Computed values

| crystal | space group | system | measured | method | remark | result |
|---|---|---|---|---|---|---|
| BaN$_{3}$Ru | Cmcm, no. 63 | - | - | PET-OMAD-S (machine-learned potential) | - | cell volume per atom 16 A^3/atom |
| NbFeGe | P-62m | - | - | r2SCAN | - | maximum ρλ over the transport axes 41.7 ×10⁻¹⁶ Ω m² |
| sillimanite (Al2SiO5) | Pnma | - | - | r2SCAN | - | elastic modulus c$_{11}$ 228 GPa; elastic modulus c$_{12}$ 126 GPa; elastic modulus c$_{13}$ 108 GPa; elastic modulus c$_{22}$ 416 GPa; elastic modulus c$_{23}$ 94.5 GPa; elastic modulus c$_{33}$ 301 GPa |
| OSSb$_{2}$Se | C2/m, no. 12 | - | - | r2SCAN+rVV10 shifted to the HSE06 gap | - | calculated onset energy in excess of the band gap E$_{g}$ 0.05 eV; absorption threshold for vertical transitions at α = 10 μm⁻¹ 2.50 eV; α at 589 nm (direct transitions only) 3.4 per μm; ideal PCE at 0.5 μm absorber thickness (direct transitions only) 27.0 % |
| Fm-3m YP(100) on Fm-3m MgO(100), fit 2 | - | - | - | r2SCAN+rVV10 | - | shortest distance across the interface 2.56 Å; interfacial dipole 1.40 eV |
| Ni2VGa | Fm-3m | - | a = 5.806 Å (diffraction) | r2SCANh | - | a 5.742 Å |
| AsO$_{4}$Ta | P$\bar{1}$, no. 2 | - | - | r2SCAN | - | electron mass 9° off the [11$\bar{1}$] direction 1.4 m₀; electron mass 14° off the [1$\bar{1}$$\bar{1}$] direction 1.7 m₀; electron mass 23° off the [111] direction 2.9 m₀ |
| ordered Rb$_{0.2}$K$_{0.8}$At | Immm, no. 71 | - | - | r2SCAN+rVV10 | - | ΔE$_{hull}$ 1 meV/atom; D$_{calc}$ 4.52 g/cm³; ΔE$_{f}$ with SOC -1.379 eV per atom |
| GeRh$_{2}$Y$_{3}$ | P2$_{1}$/m, no. 11 | - | - | r2SCAN | - | cell volume per atom 22 A^3/atom |
| CdSeTeZn | R3m, no. 160 | (11$\bar{2}$0)-oriented surface | - | r2SCAN+rVV10 | - | E$_{vac}$ − E$_{VBM}$ 5.7 eV |
| Ag$_{2}$BaS$_{2}$SeSr | Cm, no. 8 | under an applied pressure of 3 GPa | - | PET-OMat-S+D3(BJ) (machine-learned potential) | - | cell volume per atom 25 A^3/atom |
| Rb2AgRhH6 | P-3m1 | - | - | optB88-vdW | - | calculated lowest direct bandgap 2.575 eV |
| ordered MnIn$_{0.5}$Al$_{0.5}$ | P4/mmm, no. 123 | - | - | PBEsol+DMFT | - | maximum long-time d-shell magnetic moment in the paramagnetic phase 2.669 Bohr magnetons; instantaneous d-shell moment (maximum over sites) 3.036 Bohr magnetons |
| O$_{14}$P$_{5}$Y | C2/c, no. 15 | N at the O position, on the 8f position with (x, y, z) = (0.24, 0.24, 0.64) | - | r2SCAN with HSE06 band edges | further charges may be stable | number of unpaired electrons per defect of charge 0 1; number of unpaired electrons per defect of charge -1 0.00 |
| γ-N$_{4}$Si$_{3}$ | - | - | N4Si3 (P63/m): highest zone-centre phonon = 1047 cm⁻¹ (Raman) | AM05 | without LO-TO splitting | highest-frequency Γ mode without LO–TO splitting 957 1/cm |
| B2 ScCu | Pm-3m | - | - | r2SCAN | - | ΔE$_{f}$ -0.3 eV per atom |
| Ba3Lu4O9 | R3 | at 300 K | - | r2SCAN | - | median phonon mean free path for heat conduction 9.1 nm; median speed of heat-carrying phonons 2.1 km s⁻¹; median relaxation time τ of the heat carriers 3.3 ps |
| B$_{5}$F$_{3}$O$_{7}$Sr | Cmc2$_{1}$, no. 36 | - | - | r2SCAN | - | shear modulus G 35.2 GPa; Young's modulus 81.3 GPa; Poisson's ratio 0.16; D$_{calc}$ 2.94 g/cm³; bulk modulus 34.9 GPa; universal anisotropy index (5G_V/G$_{R}$ + K$_{V}$/K$_{R}$ − 6) 4.9 |
| K$_{2}$O$_{8}$S$_{2}$ | P$\bar{1}$, no. 2 | - | - | r2SCAN | - | CBM effective mass 30.00 m₀ |
| RhSn$_{2}$SrZn | P4/nmm, no. 129 | - | - | r2SCAN | - | V$_{zz}$(Sr) 3.78 ×10²¹ V/m²; Sr quadrupolar asymmetry parameter η$_{Q}$ 0.00; magnitude of the Sr quadrupole coupling constant 27.9 MHz; highest ν$_{NQR}$(Sr) 4.64 MHz; V$_{zz}$(Rh) -2.23 ×10²¹ V/m²; Rh quadrupolar asymmetry parameter η$_{Q}$ 0.00 |
| Ag$_{11}$La$_{3}$ | Immm, no. 71 | - | - | r2SCAN+rVV10, for the best-conducting or the mean polarisation | above a zero of ε1 at 3.57 eV that is too damped to count | lowest plasmon energy ħω_p (highest-conductivity or averaged polarization) 9.14 eV |
| As$_{2}$Pd$_{6}$Si | P$\bar{6}$2m, no. 189 | - | - | r2SCAN | - | B$_{0}$ 165 GPa |
| CeCo2P2 | I4/mmm, tetragonal | - | - | r2SCAN | - | intraband plasma frequency 0.49 eV; rms electron group velocity at E$_{F}$ 0.91 ×10⁵ m/s; product of resistivity and mean free path 205 ×10⁻¹⁶ Ω m²; plasma frequency along the direction where it is lowest 0.47 eV; largest intraband plasma frequency 0.52 eV; resistivity–mean free path product along the best axis 176 ×10⁻¹⁶ Ω m² |
| B$_{6}$Ta$_{5}$ | Cmmm, no. 65 | (001)-oriented surface, Ta$_{2}$B$_{4}$ termination above Ta$_{3}$B$_{2}$ | - | r2SCAN | - | work function φ 4.6 eV |
| AgBi$_{2}$S$_{5}$Sb | Cmc2$_{1}$, no. 36 | - | - | r2SCAN shifted to the HSE06 gap with spin–orbit coupling | - | long-wavelength refractive index 3.60; clamped-ion dielectric permittivity ε(∞) 12.9; n(589 nm) 4.23; long-wavelength birefringence 0.411; birefringence at 589 nm 0.623; absorption threshold for vertical transitions at α = 1 μm⁻¹ 0.92 eV |
| BaO$_{12}$W$_{4}$ | Im$\bar{3}$m, no. 229 | - | - | r2SCAN+U | - | interband ε$_{2}$ at 3 eV 0.04; interband ε$_{2}$ at 5 eV 6.2 |
| IrP$_{2}$ | P2$_{1}$/c, no. 14 | - | - | r2SCAN | - | magnetization M 0.0 μB/atom |
| CoSi$_{2}$Ta$_{2}$ | C2/m, no. 12 | - | - | r2SCAN | - | ΔE$_{f}$ -0.6 eV per atom |
| amorphous Zr2Al2O7 | - | S on O's site, mean over sites | - | HSE06 | this method missed its lab check; a learned potential made the glass; only 3 of 6 sites gave a value | vertical trap level above the valence band edge for q = +2 → +1 4.77 eV; vertical transition level (+2 → +1), depth below the conduction band minimum 0.58 eV |
| Y6RuI10 | P-1 | - | - | r2SCAN+rVV10 shifted to the HSE06 gap | - | calculated onset energy in excess of the band gap E$_{g}$ 0.06 eV; absorption threshold for vertical transitions at α = 10 μm⁻¹ 0.90 eV; α at 589 nm (direct transitions only) 8.9 per μm; ideal PCE at 0.5 μm absorber thickness (direct transitions only) 17.0 % |
| CaSc2O4 | Cmcm | Sc on Ca's site | - | DD-RSH-CAM | - | charge-state transition level (0/1+) referenced to the VBM 5.88 eV; charge-state transition level (0/1+) under the CBM 0.03 eV |
| Mo$_{2}$NbReSe$_{8}$ | Pmm2, no. 25 | biaxially strained by +1.5% in the (010) plane | - | rVV10 | - | calculated band-gap energy 0.0 eV |